[r2SCAN with HSE06 band edges] Ba7Zr(BO3)6 (R-3), Nb replacing Zr (remark: further charges may be stable): relaxation energy (hole capture at charge 0) = 1.16 eV, mean phonon energy (hole capture at charge 0) = 85 meV, lower bound on the Huang Rhys factor (hole capture at charge 0) = 13.7, emission peak if radiative (hole capture at charge 0) = 2.07 eV, emission width at 300 K (hole capture at charge 0) = 0.77 eV
[r²SCAN] Cd2SiAs4 (Pnma): electron density of states mass = 1.1 m_e, effective density of conduction states at 300 K = 2.8e+19 per cm³, distance to the next conduction band = 0.00 eV, hole mass = 0.39 m_e, hole density of states mass = 0.46 m_e, effective density of valence states at 300 K = 7.8e+18 per cm³
[r2SCAN+rVV10] hexagonal C(0001)/trigonal SrGeTeO6(11-22) (remark: this method failed a lab check: work of separation): work of separation = 0.24 J/m²
[r²SCAN] Mg3RhPd2 (P4/mmm), (100) surface, ending in half a plane of Mg over RhPd2: work function = 3.41 eV
[r2SCAN+U] Y2FeCrO6 (P21/c): net magnetic moment = 0.20 μB/atom
[HSE] Na2CoCl4 (Pnma): sizes of the largest moments within atomic spheres (Co) = 2.60 μB
[perturbation theory (r2SCAN)] CdGaSbS (Pmn21), temperature: 600, bands: hse06, carriers: holes, doping: 19: electronic permittivity, as AMSET was given it = 9.2
[r2SCAN0] In3Ga3P4As2 (C222), 2 + 2 superlattice: computed band gap = 2.25 eV
[r²SCAN] Ag2HgSiS4 (I-42m): formation energy = -0.41 eV/atom
[r2SCAN+rVV10] Sm5TlSi2 (I4/mcm) (remark: 4f moments left out; the magnetic order is undecided): net magnetic moment = 0.05 μB/atom
[DD-RSH-CAM] CuAlTeS (Cc), Te vacancy: transition level above valence band (+2/0) = 0.72 eV, transition level below conduction band (+2/0) = 2.26 eV, transition level above valence band (0/-1) = 2.10 eV, transition level below conduction band (0/-1) = 0.88 eV
[r2SCAN+U+rVV10] KMnTiCl6 (C2/c): site moments (Mn) = 4.48 μB, site moments (Ti) = 0.85 μB
[HSE] Ca2CuF8 (C2/m), +2% biaxial strain in the (010) plane: computed band gap = 1.05 eV
[r2SCAN+rVV10] C8H16Cl3N4S2Sb (P-1): computed least direct gap = 3.23 eV, computed band gap with spin-orbit coupling = 3.07 eV
[r²SCAN] Pd8Al21 (I41/a) (remark: metallic, and in good metals electrons carry most of the heat): bulk over shear modulus = 2.14, longitudinal sound speed = 6.24 km/s, transverse sound speed = 3.35 km/s, mean sound speed = 3.74 km/s, Debye temperature = 447 K, minimum lattice thermal conductivity = 1.2 W/(m K)
[r2SCAN+rVV10 with HSE06 band edges] tungstenite (tungsten disulfide) (P63/mmc), W on the S site: transition level above valence band (+1/0) = 0.72 eV, transition level below conduction band (+1/0) = 0.86 eV, transition level above valence band (0/-1) = 1.10 eV, transition level below conduction band (0/-1) = 0.47 eV
[LDA] ordered Ba2CaSn0.5Ge0.5Te4 (C2/m), +4.5% [001]/[010] shear strain (remark: doubtful): hole mass (harmonic mean over directions) = 0.773 m_e
[r2SCAN+rVV10] CdAlSbTe (R3m): rms displacement at 298 K (Te, c) = 0.108 Å, rms displacement at 298 K (Te, perpendicular to c) = 0.130 Å
[r²SCAN] ordered RhIn0.5Al0.5 (P4/mmm): states at the Fermi level per eV per atom of its element (Rh 4d) = 0.39, states at the Fermi level per eV per atom of its element (In 5s) = 0.016, states at the Fermi level per eV per atom of its element (In 5p) = 0.18, states at the Fermi level per eV per atom of its element (Al 3p) = 0.12
[HSE06+D3] C2H9N4O4P (Cc), at 3 GPa: lattice constant a = 6.503 Å, lattice constant b = 6.372 Å, lattice constant c = 15.54 Å, density = 1.916 g/cm³, mean distance to the nearest neighbour = 1.137 Å, shortest distance from N to its first shell of neighbours = 1.011 Å; vs lab value: C2H9N4O4P (Cc): a = 6.699, b = 6.842, c = 16.354 Å (single crystal, 293 K, single-crystal X-ray diffraction, on the paper's own axes)
[r²SCAN] HfZrV2As2 (I4mm): field gradient Vzz (Hf) = -15.1 ×10²¹ V/m², field gradient's asymmetry (Hf) = 0.00, quadrupole coupling size (Hf) = 1229 MHz, highest NQR line (Hf) = 263 MHz, field gradient Vzz (Zr) = -5.74 ×10²¹ V/m², field gradient's asymmetry (Zr) = 0.00
[r²SCAN] GdPdBi, (110)-cut slab, around 12 angstroms thick, outermost gadolinium swapped out for lanthanum: density of states within about 0.2 eV of the Fermi level = 0.110 states/eV per atom, spin polarisation near the Fermi level = 26.94 %, largest spin moment on one atom = 7.051 μB
[r2SCAN+rVV10] C2H10Co2F4N2O6P2 (C2/c): nearest neighbours (N–H) = 1.03 Å, nearest neighbours (H–C) = 1.09 Å, nearest neighbours (P–O) = 1.51 Å, nearest neighbours (P–F) = 1.58 Å, nearest neighbours (H–F) = 1.68 Å, nearest neighbours (Co–F) = 2.02 Å
[r2SCAN + spin-orbit coupling] α-iodic acid, n-type carriers: highest power factor over relaxation time (300 K) = 4.8 ×10¹⁰ W/(m K² s), highest power factor over relaxation time (600 K) = 14 ×10¹⁰ W/(m K² s), highest power factor over relaxation time (900 K) = 24 ×10¹⁰ W/(m K² s)
[r2SCAN+DMFT at 600 K with a fixed double counting, paramagnetic] Co3Ni (P63/mmc), double counting: fixed, bands: r2scan, kelvin: 600: paramagnet's gap by DMFT = 0.0 eV, paramagnet's largest lasting local moment along one axis by DMFT = 0.76 μB, largest instantaneous local moment along one axis by DMFT = 1.58 μB
[r²SCAN] Ag2HgPbS2Te2 (C2), +1% axial strain in the [010] direction: density of states within about 0.2 eV of the Fermi level = 0.168 states/eV per atom, energy relative to the unstrained cell = 0.161 meV/atom, uniaxial stress, positive in tension = 0.181 GPa
[r2SCAN + spin-orbit coupling] CaMgCl4 (P2/m): r2SCAN gap with the coupling = 5.62 eV
[PET-OMat-S (machine-learned potential)] YPd4Zn8 (C2/m), Al replacing Zn (12-fold site), 1/16 substitution: substitution energy = -0.44 eV
[r²SCAN] Mn3Fe2Ge (P2/c): largest atomic moment = 3.15 μB, magnetisation = 0.00 T, size of the spin polarisation at Fermi level = 0.00 %, lead of parallel spins over the best other order = -54 meV per magnetic atom
[r2SCAN+rVV10] ordered K0.5Li0.5SrCl3 (R3): mean Bader charge (K) = 0.85 e, mean Bader charge (Li) = 0.92 e, mean Bader charge (Sr) = 1.63 e, mean Bader charge (Cl) = -0.84 e
[r²SCAN] TaVO4 (I41md): magnetisation = 0.35 T, lead of parallel spins over the best other order = 9.5 meV per magnetic atom
[r²SCAN] GaPO4 (gallium phosphate) (R-3): field gradient Vzz (Ga) = 1.67 ×10²¹ V/m², field gradient's asymmetry (Ga) = 0.71, quadrupole coupling size (Ga) = 6.89 MHz, highest NQR line (Ga) = 3.72 MHz, field gradient Vzz (P) = 0.75 ×10²¹ V/m², field gradient's asymmetry (P) = 0.50